Computed values

alpha-Sn | DFT-PBE | volume: 37.3 Å³ per atom [experiment: volume 34.19 Å³/atom (diffraction)]
niccolite (NiAs) | DFT-PBE | volume: 14.5 Å³ per atom [experiment: volume 14.07 Å³/atom (diffraction)]
Zn4S3O in Cm, +2.4% biaxial strain in the (010) plane, other dimensions held | PET-OMAD-S (machine-learned potential) | energy relative to the unstrained cell: 11.82 meV/atom | mean in-plane stress, positive in tension: 4.360 GPa
monoclinic Ra$_{2}$BaPoO$_{6}$ in No. 12 | DFT-HSE06 | energy of formation: -2.00 eV per atom
Hg2SeO2F2 in P2/c | r2SCAN+rVV10 | density: 7.53 g/cm³ | energy above competing phases: 27 meV/atom | cohesive energy: 2.75 eV/atom
cubic YPt in No. 221 | r2SCAN+rVV10 | density: 11.31 g/cm³ | energy above competing phases: 68 meV/atom | cohesive energy: 6.49 eV/atom | states at Fermi level: 0.50 per eV per atom
Sr2RhTaO6 in I4/m | DFT-r2SCAN | density: 7.37 g/cm³ | energy above competing phases: -40 meV/atom | cohesive energy: 6.15 eV/atom
monoclinic Lu$_{2}$OBrCl$_{5}$ in No. 8 | rev-vdW-DF2 | net moment: 0.00 μB per atom
orthorhombic Ta$_{5}$Si$_{3}$ in No. 69, V$_{Ta}^{0}$ (4-fold site), in the silicon-rich limit, using a cell of 32 atoms | DFT-PBEsol | defect formation energy: 1.69 eV
rhombohedral BeZnSTe in No. 160 | DFT-PBEsol | elastic constant C33: 141.1 GPa | elastic constant C44: 29.88 GPa | Poisson's ratio (Hill average): 0.286 | longitudinal speed of sound in a polycrystal: 4.761 km/s | transverse speed of sound in a polycrystal: 2.608 km/s | elastic Debye temperature: 314.4 K
monoclinic Tl$_{2}$BiF$_{5}$ in No. 15 | DFT-PBE | calculated band gap: 3.83 eV
2H-CdI2 in P-3m1 | r2SCAN+D4 | energy of formation: -0.72 eV per atom [experiment: formation enthalpy -48 kcal/mol, or -0.694 eV/atom (CdI2 type, 298 K)]